Computed values

1. Ra2CeIrO6 (Fm-3m): r2SCAN reflectance at a wavelength of 450 nm 12 %, reflectance at a wavelength of 550 nm 14 %, reflectance at a wavelength of 633 nm 16 %, reflectance at a wavelength of 650 nm 18 %
2. Cu4Zr7S16 (#160): r2SCAN electron density-of-states effective mass 0.37 m₀, effective conduction band density of states (300 K) 5.7e+18 per cm³, spacing of the two lowest CBs 0.25 eV, valence-band hole effective mass 1.0 m₀, hole DOS mass mdh 2.8 m₀, effective density of states at the valence band edge at 300 K 1.1e+20 per cm³
3. K6SeS2 (#71), (101) facet: r2SCAN E_vac − E_VBM 3.37 eV
4. Cu2InGa4 (#12), (100)-plane biaxial strain: -3%: PET-OMAD-S (machine-learned potential) average volume per atom 16.5 Å^3/atom
5. β-NiAl: r2SCAN+rVV10 average volume per atom 11.7 Å^3/atom; vs experiment: volume = 11.96 Å³/atom (diffraction)
6. InAl2As3 (#44): r2SCAN softest optical mode frequency at q = 0 (negative if unstable) 71.62 1/cm, mean κ_lat (T = 300 K) 26.80 W m⁻¹ K⁻¹, Tr(κL)/3 at 300 K with zero isotopic mass variance 26.86 W m⁻¹ K⁻¹
7. Sr2TbAlSe5 (Cmc21), Tb vacancy: HSE06 (remark: 4f levels left out) charge-state transition level (-/3-) referenced to the VBM 1.32 eV, charge-state transition level (-/3-) under the CBM 1.14 eV
8. MnPd4Al3 (#166): r2SCAN net magnetic moment μ 0.55 μB per atom
9. Sr0.5Pb0.5HfO3/Ba0.5Ca0.5Sn0.75Ti0.25O3, coherently strained to (001)-oriented Ba0.5Ca0.5Sn0.75Ti0.25O3: a dielectric-dependent hybrid + SOC VBM of the first layer relative to the second layer 1.170 eV, calculated band gap Eg of the first layer 3.915 eV, calculated band gap Eg of the second layer 4.977 eV
10. La6SnSe5 (C2/m): r2SCAN+rVV10 unscreened Drude plasma energy 3.65 eV, minimum unscreened ħω_p over polarizations 3.54 eV, lowest plasmon energy ħω_pl 1.38 eV, transparency window width above the plasmon energy 0.00 eV, opaque-surface solar absorptance α_sol 57 %, luminous transmittance T_lum for a 10 nm thin film 56 %
11. C14H12F2MnO6 (P21/c): r2SCAN+rVV10 EFG tensor eigenvalue Vzz for Mn -1.55 ×10²¹ V/m², electric field gradient asymmetry η at the manganese nucleus 0.63, Mn quadrupolar coupling constant CQ (absolute value) 12.4 MHz, highest pure quadrupole resonance frequency of manganese 3.48 MHz, EFG tensor eigenvalue Vzz for F 27.0 ×10²¹ V/m², electric field gradient asymmetry η at the fluorine nucleus 0.20
12. Ti3NiRh2GaAl2 (#38): r2SCAN absorption cross section per unit volume of a small sphere in water from 400 to 700 nm 11 μm²/μm³, absorption cross section per unit volume of a small sphere in water from 700 to 1350 nm 3.4 μm²/μm³
13. Ca3AgZn2 (#123): r2SCAN imaginary part of the interband dielectric function at 3 eV 5.6, imaginary part of the interband dielectric function at 5 eV 3.6
14. Ti6GaAl (P-6m2): r2SCAN μ_0M_s 0.00 T, spin polarization at the Fermi level 6 %
15. ordered In0.25Ga0.75N (#8), indium-on-gallium antisite, 2a position, fractional coordinates 0.75, 0, 0.09, equilibrated with the crystal's decomposition phases: r2SCAN with HSE06 band edges charge-state 0 formation energy (EF at the VB maximum) 0.05 eV
16. C12H18MnO14S2 (#2): r2SCAN+U+rVV10 shifted to the HSE06 gap refractive index for 589 nm light polarised at an angle of 40° to the b-axis 1.49, refractive index at 589 nm in a direction 33° from the a axis 1.86, refractive index n for 589 nm light polarised at 13° to the c axis 1.92
17. KTaO3 (Pm-3m), started as P4mm: r2SCAN (remark: doubtful) softest optical mode frequency at q = 0 (negative if unstable) 47.23 1/cm
18. CrPt4AuP (#123), in the CrPt4CoP lattice: BEEF-vdW net magnetic moment μ 0.55 μB per atom
19. Sr3Mo2O7 (#71): r2SCAN+U d ln M/d ln V 0.62, bulk modulus 154 GPa
20. BaTm2NiO5 (#62): r2SCAN+U spacing between the uppermost valence band and the next one of like spin 0.00 eV
21. Pt5Zn4Ga (P4/mmm): r2SCAN (remark: metallic, and in good metals electrons carry most of the heat) bulk/shear modulus ratio 2.87, P-wave velocity VP 4.36 km/s, sound velocity vT (shear mode) 2.12 km/s, Debye-averaged speed of sound 2.39 km/s, T_Debye 293 K, lower limit of lattice thermal conductivity 0.81 W m⁻¹ K⁻¹
22. Cu2ZrTe3 (#12), niobium substitutional on zirconium, under the most favorable growth conditions for the defect: r2SCAN+rVV10 with HSE06 band edges E_form (EF at midgap) 0.67 eV
23. CaHgNi4 (#216): HSE06 calculated energy gap 0.00 eV
24. 3C-SiC (F-43m), B on C's site next to a vacancy of Si: HSE06 (remark: B_C–v_Si(+1) can rearrange into a lower defect; v_Si can rearrange into a lower defect) association energy for B_C⁺ + Vac_Si⁰ ⇌ (B_C–Vac_Si)⁺ (positive = bound) 1.87 eV
25. Sc6RuGe2 (#189): r2SCAN average volume per atom 20.4 Å^3/atom
26. ScGa (#141): r2SCAN mean atoms-in-molecules (AIM) charge on Sc 1.51 e, mean atoms-in-molecules (AIM) charge on Ga -1.51 e
27. cubic potassium bromide (100) with a scheelite-type CaZnF4(001) overlayer: r2SCAN+rVV10 with HSE06 band edges VBM of the film relative to the substrate -2.75 eV, CBM of the film relative to the substrate -0.440 eV
28. TaW6 (I4/mmm), Mn substituting for W (site 3 of 3), 1 in 30: PBEsol DOS within ~0.4 eV of EF 0.468 states/eV per atom, spin polarization near the Fermi level 12.18 %, total magnetization of the cell 1.123 μB, highest spin moment of any atom 1.396 μB
29. Sr2Pa2O5Se2 (#139): r2SCAN shifted to the HSE06 gap refractive index at 589 nm (E ⊥ c) 2.14, refractive index n in the crystallographic c direction at λ = 589 nm 2.34
30. AgGaTe0.2S1.8 (I-42d), random alloy: r2SCAN+rVV10 average volume per atom 22.0 Å^3/atom
31. Sr2Si5N8 (#31), free carriers (electrons): r2SCAN + SOC largest ratio of power factor to scattering time at 300 K 14 ×10¹⁰ W/(m K² s), largest ratio of power factor to scattering time at 600 K 31 ×10¹⁰ W/(m K² s), largest ratio of power factor to scattering time at 900 K 40 ×10¹⁰ W/(m K² s)
32. In2PSb (Cm), (010) surface, 10.9 Å film: LDA surface electron affinity χ 4.17 eV